Reported measurements

| formula | cell volume [Å³], measured |
|---|---|
| Cs2WI6 (Fm-3m, Z = 4, single crystal, 296 K, single-crystal X-ray diffraction) | 1491 |
| InAgTe2 (I-42d, Z = 4, diffraction) | 528.4 |
| AgBi3S5 (C2/m, Z = 4, 293 K, diffraction) | 884.3 |
| Sr3B6H2O13 (P-1, Z = 2, 298 K, diffraction) | 501.2 |
| Th7Co3 (P63mc, 20 atoms per cell, diffraction) | 516.3 |
| PrGa2 (C32, P6/mmm, Z = 1) | 68.11 |
| PrCrO4 (I41/amd, Z = 4, powder X-ray diffraction) | 346.4 |
| Ba2TcO4 (I4/mmm, 14 atoms per cell, X-ray powder diffraction) | 215.6 |
| CaMnO3 (Pnma, Z = 4, powder X-ray diffraction at room temperature) | 206.6 |
| ThC (Fm-3m, Z = 4) | 152.6 |
| SrZn5 (Pnma, 24 atoms per cell, diffraction) | 470.1 |
| BiTeCl (hexagonal layered low-pressure phase, P63mc, 6 atoms per cell, single crystal, single-crystal XRD) | 193.5 |